witherite (BaCO3): calculated and measured properties

Static dielectric constant
- measured: 8.53 (291 K, at 200 kHz)
- calculated, HSE: 7.9
- calculated, GGA-PBEsol: 7.966
- calculated, r²SCAN: 7.4

Bulk modulus
- measured: 50 GPa (witherite, diamond-anvil direct volume measurement)
- measured: 50.4 GPa (high-pressure X-ray diffraction)
- measured: 48 GPa (powder, high-pressure X-ray diffraction)
- calculated, r²SCAN: 54 GPa
- calculated, r2SCAN+rVV10: 57 GPa

Density
- measured: 4.3 g/cm³ (synthetic)
- measured: 4.2865 g/cm³ (witherite)
- measured: 4.29 g/cm³ (293 K)
- measured: 4.308 g/cm³ (witherite, calculated from unit cell)
- calculated, HSE: 4.25 g/cm³
- calculated, r²SCAN: 4.29 g/cm³
- calculated, PBE0: 4.25 g/cm³
- calculated, GGA-PBEsol: 4.405 g/cm³
- calculated, r2SCAN+rVV10: 4.4 g/cm³
- calculated, GGA-PBE: 4.11 g/cm³

Formation energy
- measured: -1218.8 kJ/mol, or -2.5264 eV/atom (formation enthalpy, witherite, 298.15 K)
- measured: -1216.3 kJ/mol, or -2.5212 eV/atom (formation enthalpy, witherite, 298 K)
- calculated, r2SCAN+rVV10: -2.495 eV/atom
- calculated, SCAN: -2.484 eV/atom
- calculated, r2SCAN+D3: -2.479 eV/atom
- calculated, revPBE+D3: -2.284 eV/atom
- calculated, MS2: -2.324 eV/atom
- calculated, GGA-PBE: -2.273 eV/atom
- calculated, PBE+D3: -2.348 eV/atom
- calculated, RPBE: -2.169 eV/atom
- calculated, r2SCANh: -2.466 eV/atom
- calculated, r²SCAN: -2.45 eV/atom
- calculated, GGA-PBEsol: -2.361 eV/atom
- calculated, HSE: -2.367 eV/atom
- calculated, LDA: -2.574 eV/atom
- calculated, PBE0: -2.382 eV/atom

Highest zone-center phonon (calculated without LO-TO splitting)
- measured: 1520 cm⁻¹ (unpolarised Raman)
- calculated, HSE: 1567 cm⁻¹
- calculated, GGA-PBEsol: 1506 cm⁻¹
- calculated, r²SCAN: 1521 cm⁻¹

Lattice thermal conductivity at 300 K
- measured: 2.3 W/(m K) (thermal conductivity, polycrystal, 99% dense, 308 K, steady state)
- calculated, Boltzmann equation in r2SCAN: 2.54 W/(m K)
- calculated, Boltzmann equation in PET-MAD, on a structure that the potential relaxed and DFT didn't, by the Boltzmann equation in a learned potential: 2.12 W/(m K)
- calculated, Boltzmann equation in the hybrid HSE06, by the Boltzmann equation in HSE06: 2.05 W/(m K)